Q: What does r2SCAN give for rhombohedral LuYBi2 intermetallic (space group R-3m)?
A: The V/N is 31 A^3/atom.

Q: What does r2SCAN give for monoclinic Cd7(HPO4)2(PO4)2(SeO3)2 (space group P2_1/c)?
A: The V/N is 13 A^3/atom.
Experimentally, Cd7(HPO4)2(PO4)2(SeO3)2 (P21/c) has a volume of 13.00 Å³/atom (293 K, diffraction).

Task: estimate the GAM result for tetragonal Ta8BP3 (space group P422).
Answer: V/N 14 A^3/atom

Task: estimate the LDA result for tetragonal ordered Cd0.6Hg0.4S0.8Se0.2 (space group I-4m2).
Answer: V/N 24 A^3/atom

Q: What does r2SCAN give for rhombohedral YTi2Rh4Al intermetallic (space group R-3m)?
A: The V/N is 16 A^3/atom.

Q: What does r2SCAN give for LiSr2Ni16 (space group R3m)?
A: The V/N is 13 A^3/atom.

Q: What does PET-OMAD-S+D3(BJ) (machine-learned potential) give for orthorhombic ordered AlAs0.75Sb0.25 (space group Pmm2) (under 4.5 GPa pressure)?
A: The V/N is 22 A^3/atom.

Q: What does SevenNet-l3i5 (machine-learned potential) give for tetragonal MgIn2Ga intermetallic (space group I-4m2)?
A: The V/N is 23 A^3/atom.

Q: What does r²SCAN0 give for NaCl-type barium sulfide?
A: The V/N is 33 A^3/atom.
Experiment gives it a volume of 32.58 Å³/atom (diffraction).

Task: estimate the r2SCAN result for tetragonal CePaO4 (cerium protactinium oxide) (space group I4_1/amd).
Answer: V/N 14 A^3/atom

Q: What does r2SCAN give for triclinic cadmium orthoborate (Cd3(BO3)2) (space group P-1)?
A: The V/N is 12 A^3/atom.
Experimentally, Cd3(BO3)2 (Pnnm) has a volume of 11.70 Å³/atom (290 K, diffraction).

Task: estimate the r2SCAN result for trigonal TlAgZnF6 (thallium silver zinc fluoride) (space group P-31c).
Answer: V/N 15 A^3/atom

Q: What does r²SCAN+rVV10 give for TaTe4 (space group P4/mcc)?
A: The V/N is 29 A^3/atom.
Experiment gives TaTe4 (P4cc) a volume of 28.89 Å³/atom (diffraction).

Q: What does r²SCAN+rVV10 give for CuPt-ordered InGaAs2 (space group R3m)?
A: The V/N is 25 A^3/atom.

Task: estimate the r2SCAN result for orthorhombic V2Co3Ni intermetallic (space group Cmmm).
Answer: V/N 11 A^3/atom

Task: estimate the r2SCAN result for hexagonal Ru3Pd intermetallic (space group P6_3/mmc).
Answer: V/N 14 A^3/atom